First-principles data

formula  symmetry  case  theory  remark  result  measured
SrNi<sub>3</sub> intermetallic  Pmmn  -  DFT (r2SCAN)  -  distance to the convex hull 33 meV atom⁻¹; cohesive energy 3.94 eV per atom; DOS(E<sub>F</sub>) 0.68 per eV per atom; band-structure Sommerfeld coefficient γ<sub>band</sub> 6.40 mJ/(mol K²); D<sub>calc</sub> 6.02 g/cc  -
niobium zinc carbide Nb<sub>2</sub>ZnC  P6<sub>3</sub>/mmc  -  DFT (r2SCAN)  -  distance to the convex hull 81 meV atom⁻¹; cohesive energy 5.92 eV per atom; DOS(E<sub>F</sub>) 0.30 per eV per atom; band-structure Sommerfeld coefficient γ<sub>band</sub> 2.84 mJ/(mol K²); D<sub>calc</sub> 7.52 g/cc  -
Nb<sub>2</sub>Pt intermetallic  I4/mcm  on the lattice of Nb2Co  PBEsol+DMFT  -  γ 7.791 mJ/(mol K²)  -
scandium nickel antimonide ScNi<sub>2</sub>Sb  P6<sub>3</sub>/mmc  (11-20)-oriented surface, 10.5 Å film  PBEsol+DMFT  -  γ 7.788 mJ/(mol K²)  -
niobium antimonide Nb<sub>3</sub>Sb  Pm-3n  -  r²SCAN, harmonic, at constant volume  -  isochoric heat capacity at 298 K from r2SCAN harmonic lattice dynamics 94.0 J/(mol K)  Nb0.75Sb0.25 (alloy, Pm-3n): heat capacity 24.45 J/(mol K) (300 K, heat-pulse calorimetry)
lithium iron germanide LiFe<sub>6</sub>Ge<sub>4</sub>  R-3m  -  DFT (r2SCAN)  -  distance to the convex hull 0.0 meV atom⁻¹; cohesive energy 4.21 eV per atom; DOS(E<sub>F</sub>) 0.34 per eV per atom; band-structure Sommerfeld coefficient γ<sub>band</sub> 8.7 mJ/(mol K²); D<sub>calc</sub> 7.27 g/cc  LiFe6Ge4 (monoclinic, C2/m): density 7.1 g/cm³ (directly measured, not X-ray density)
Y2MgRh5B2  P4/mbm  -  DFT (r2SCAN)  -  distance to the convex hull 0.0 meV atom⁻¹; cohesive energy 5.76 eV per atom; DOS(E<sub>F</sub>) 0.38 per eV per atom; band-structure Sommerfeld coefficient γ<sub>band</sub> 8.9 mJ/(mol K²); D<sub>calc</sub> 8.43 g/cc  -
titanium copper silicide Ti<sub>2</sub>CuSi<sub>4</sub>  Cmcm  -  DFT (r2SCAN)  -  distance to the convex hull 0.0 meV atom⁻¹; cohesive energy 5.05 eV per atom; DOS(E<sub>F</sub>) 0.31 per eV per atom; band-structure Sommerfeld coefficient γ<sub>band</sub> 5.11 mJ/(mol K²); D<sub>calc</sub> 4.65 g/cc  -
Mg2Ag3In  P-3m1  -  DFT (r2SCAN)  -  distance to the convex hull 0.0 meV atom⁻¹; cohesive energy 2.58 eV per atom; DOS(E<sub>F</sub>) 0.23 per eV per atom; band-structure Sommerfeld coefficient γ<sub>band</sub> 3.18 mJ/(mol K²); D<sub>calc</sub> 7.30 g/cc  -
potassium barium zinc fluoride KBa<sub>2</sub>Zn<sub>3</sub>F<sub>12</sub>  R-3m  -  DFT (r2SCAN)  -  distance to the convex hull 72 meV atom⁻¹; cohesive energy 4.11 eV per atom; DOS(E<sub>F</sub>) 0.53 per eV per atom; band-structure Sommerfeld coefficient γ<sub>band</sub> 22.7 mJ/(mol K²); D<sub>calc</sub> 4.67 g/cc  -
zirconium ruthenium carbide ZrRu<sub>3</sub>C  Pm-3m  -  PBEsol+DMFT  -  γ 4.490 mJ/(mol K²)  -
TaMn<sub>4</sub>Mo<sub>5</sub> intermetallic  P4/mmm  -  PBEsol+DMFT  doubtful: the result may owe much to the strain of another method's geometry  γ 107.6 mJ/(mol K²)  -